DFT results

1. SrZn2P2 [P-3m1]: an optimally tuned hybrid with spin-orbit coupling calculated band gap 1.50 eV; vs experiment: optical gap = 1.7 eV (an indirect gap, at an unstated temperature, from a diffuse-reflectance Tauc plot, on a powder)